Computed values

[DFT-r2SCAN] monoclinic Y₂NiIr₂ [C2/c]: abs. cross section per particle volume (small sphere in water, 400–700 nm) = 16 μm²/μm³, abs. cross section per particle volume (small sphere in water, 700–1350 nm) = 4.6 μm²/μm³
[r2SCAN+rVV10] BiOS [Cmce], (311) surface (remark: perhaps lowered by a distortion): surface energy γ = 0.58 J/m²
[HSE06+SOC] trigonal LaInTeO₆ [P-31c], electrons: Seebeck coefficient S at T = 600 K and doping concentration 1e+18 cm⁻³ = -486 μV/K, Seebeck coefficient S at T = 600 K and doping concentration 1e+19 cm⁻³ = -290 μV/K, Seebeck coefficient S at T = 600 K and doping concentration 1e+20 cm⁻³ = -122 μV/K
[DFT-r2SCAN] tetragonal RuPdIn₂ [P4/mmm]: In 5p orbital occupancy per atom = 2.0, centroid of the occupied In 5p PDOS (EF = 0) = -3.96 eV
[DFT-HSE06] orthorhombic HgBeSe₂ [Pna2₁], point defect Ni(Hg): (0/−) CTL above the VBM = 1.51 eV, (0/−) CTL below the CBM = 0.40 eV
[r2SCAN+rVV10] orthorhombic SrCaZnSbAs [Cmc2₁], T = 600 K: ω at 50% κph accumulation (100 nm grains) = 53 cm^-1, ω at 90% κph accumulation (100 nm grains) = 117 cm^-1
[r2SCAN+rVV10 with HSE06 band edges] I4/mmm Nd2O2Te(103) on F-43m InP(110) (remark: 4f levels left out): Ev(Nd₂O₂Te) - Ev(InP) = 0.236 eV, Ec(Nd₂O₂Te) - Ec(InP) = 1.03 eV
[GAM] triclinic ZnPbSn₂P₃Sb [P1], (100)-plane biaxial strain: -1%: V/N = 29.0 Å3/atom
[r2SCAN+rVV10 and PBEsol+U] AgMnInTe3 [Cm]: elastic stiffness C11 = 65.5 GPa, elastic stiffness C12 = 30.1 GPa, elastic stiffness C13 = 33.6 GPa, elastic stiffness C22 = 62.8 GPa, elastic stiffness C23 = 36.6 GPa, elastic stiffness C33 = 61.1 GPa
[r2SCAN+D3(BJ)] orthorhombic TaO₂At [Cmcm]: V/N = 19.8 Å3/atom
[DFT-r2SCAN] tetragonal BaZnPF(101) [P4/nmm], terminated by P over ZnF: surface energy γ = 0.62 J/m²
[r2SCAN+rVV10] melt-quenched amorphous Al₂₉Zr₉.₂O₆₁.₈ (remark: a learned potential made the glass): Cahill-Pohl minimum thermal conductivity at 300 K = 1.3 W/(m·K), high-temperature minimum thermal conductivity (Cahill model) = 1.7 W/(m·K), longitudinal speed of sound = 7.22 km s⁻¹, S-wave velocity = 3.89 km s⁻¹
[r2SCANh] wurtz-kesterite Li₂ZnSnSe₄: V/N = 24.8 Å3/atom [measured: volume = 24.45 Å³/atom (296 K, diffraction)]
[DFT-r2SCAN] tetragonal BaAg₄Zn₂ [I4/mmm]: bulk modulus B = 65 GPa
[PET-OMAD-S (machine-learned potential)] Cd8S6SeTe [R3m], -1% uniaxial strain along [0001]: softest optical mode frequency at q = 0 (negative if unstable) = 17.19 cm^-1
[DFT-r2SCAN] hexagonal BaCa₅ [P-62m]: net spin moment = 0.02 μ_B/atom